First-principles data

Ga4 Mn1 S8 Zn1 in P-4, No. 81, evaluated at temperature T = 300 K | r2SCAN meta-GGA | lattice thermal conductivity: 12 W/(m K) | isotopically pure lattice thermal conductivity: 12 W/(m K) | lattice thermal conductivity in 100 nm grains: 5.0 W/(m K) | lattice thermal diffusivity: 6.7 mm²/s | isochoric heat capacity: 1.73 MJ/(m³ K) | heat capacity weighted anharmonic linewidth percent of frequency: 0.93
ordered BaTe0.2S0.8 in C2/m, No. 12, evaluated at temperature T = 600 K | r²SCAN+rVV10 | lattice thermal conductivity: 1.5 W/(m K) | isotopically pure lattice thermal conductivity: 1.5 W/(m K) | lattice thermal conductivity in 100 nm grains: 1.1 W/(m K) | lattice thermal diffusivity: 1.2 mm²/s | isochoric heat capacity: 1.19 MJ/(m³ K) | heat capacity weighted anharmonic linewidth percent of frequency: 6.8
Ga1 Gd3 O6 in Cmc2_1, No. 36, evaluated at temperature T = 300 K | r2SCAN meta-GGA | lattice thermal conductivity (a): 4.9 W/(m K) | lattice thermal conductivity (b): 4.0 W/(m K) | lattice thermal conductivity (c): 6.2 W/(m K); vs experiment: thermal conductivity = 3.2 W/(m K) (polycrystal, 98% dense, 295 K, laser flash)
Bi2MgHfO6 in P21/c, at 300 K | r2SCAN meta-GGA | lattice thermal conductivity (a): 2.0 W/(m K) | lattice thermal conductivity (b): 1.8 W/(m K) | lattice thermal conductivity (c): 1.9 W/(m K)
Cu1 F6 Ga1 in R-3, No. 148, evaluated at temperature T = 600 K | r2SCAN meta-GGA | lattice thermal conductivity (a): 5.6 W/(m K) | lattice thermal conductivity (b): 5.6 W/(m K) | lattice thermal conductivity (c): 8.1 W/(m K)
D019 WCo3 in P63/mmc, at 300 K | r2SCAN meta-GGA (remark: metallic, and in good metals electrons carry most of the heat; the lattice part leaves out scattering by electrons, so may be too high) | lattice thermal conductivity (a): 17 W/(m K) | lattice thermal conductivity (b): 17 W/(m K) | lattice thermal conductivity (c): 22 W/(m K)
Bi2 Br1 Dy1 O4 in P4/mmm, No. 123, evaluated at temperature T = 300 K | r2SCAN meta-GGA | lattice thermal conductivity (a): 9.8 W/(m K) | lattice thermal conductivity (b): 9.8 W/(m K) | lattice thermal conductivity (c): 1.5 W/(m K)
Li2 O4 Si1 Zn1 in Pmn2_1, No. 31, evaluated at temperature T = 600 K | r2SCAN meta-GGA | lattice thermal conductivity: 6.7 W/(m K) | isotopically pure lattice thermal conductivity: 6.8 W/(m K) | lattice thermal conductivity in 100 nm grains: 4.6 W/(m K) | lattice thermal diffusivity: 1.8 mm²/s | isochoric heat capacity: 3.66 MJ/(m³ K) | heat capacity weighted anharmonic linewidth percent of frequency: 2.9
O4 Sm1 Ta1 in P2/c, No. 13, evaluated at temperature T = 600 K | r2SCAN meta-GGA | lattice thermal conductivity (a): 4.2 W/(m K) | lattice thermal conductivity (b): 3.0 W/(m K) | lattice thermal conductivity (c): 4.2 W/(m K)
Pt1 Rb2 Se2 in Immm, No. 71, evaluated at temperature T = 600 K | r²SCAN+rVV10 | lattice thermal conductivity: 1.3 W/(m K) | isotopically pure lattice thermal conductivity: 1.3 W/(m K) | lattice thermal conductivity in 100 nm grains: 1.0 W/(m K) | lattice thermal diffusivity: 0.91 mm²/s | isochoric heat capacity: 1.43 MJ/(m³ K) | heat capacity weighted anharmonic linewidth percent of frequency: 4.3
hexagonal Li3P in P63/mmc, at 300 K | r2SCAN meta-GGA | lattice thermal conductivity (a): 3.7 W/(m K) | lattice thermal conductivity (b): 3.7 W/(m K) | lattice thermal conductivity (c): 3.4 W/(m K)
beta-Li3TaO4, evaluated at temperature T = 300 K | r2SCAN meta-GGA | lattice thermal conductivity (a): 2.9 W/(m K) | lattice thermal conductivity (b): 2.9 W/(m K) | lattice thermal conductivity (c): 3.1 W/(m K)
BaCa2Sb2 in P-3m1, at 600 K | r²SCAN+rVV10 | lattice thermal conductivity: 1.6 W/(m K) | isotopically pure lattice thermal conductivity: 1.6 W/(m K) | lattice thermal conductivity in 100 nm grains: 1.2 W/(m K) | lattice thermal diffusivity: 1.5 mm²/s | isochoric heat capacity: 1.07 MJ/(m³ K) | heat capacity weighted anharmonic linewidth percent of frequency: 2.8
NdYb3S6 in P21/m, at 600 K | r²SCAN+rVV10 (remark: metallic, and in good metals electrons carry most of the heat; the lattice part leaves out scattering by electrons, so may be too high) | lattice thermal conductivity (a): 1.6 W/(m K) | lattice thermal conductivity (b): 2.3 W/(m K) | lattice thermal conductivity (c): 1.2 W/(m K)
GaTaO4 in C2/m, at 300 K | r2SCAN meta-GGA | lattice thermal conductivity: 9.0 W/(m K) | isotopically pure lattice thermal conductivity: 9.0 W/(m K) | lattice thermal conductivity in 100 nm grains: 4.9 W/(m K) | lattice thermal diffusivity: 3.6 mm²/s | isochoric heat capacity: 2.48 MJ/(m³ K) | heat capacity weighted anharmonic linewidth percent of frequency: 2.3
O6 Sc1 Y3 in R-3, No. 148, evaluated at temperature T = 600 K | r2SCAN meta-GGA | lattice thermal conductivity: 6.0 W/(m K) | isotopically pure lattice thermal conductivity: 6.0 W/(m K) | lattice thermal conductivity in 100 nm grains: 4.1 W/(m K) | lattice thermal diffusivity: 2.2 mm²/s | isochoric heat capacity: 2.76 MJ/(m³ K) | heat capacity weighted anharmonic linewidth percent of frequency: 3.2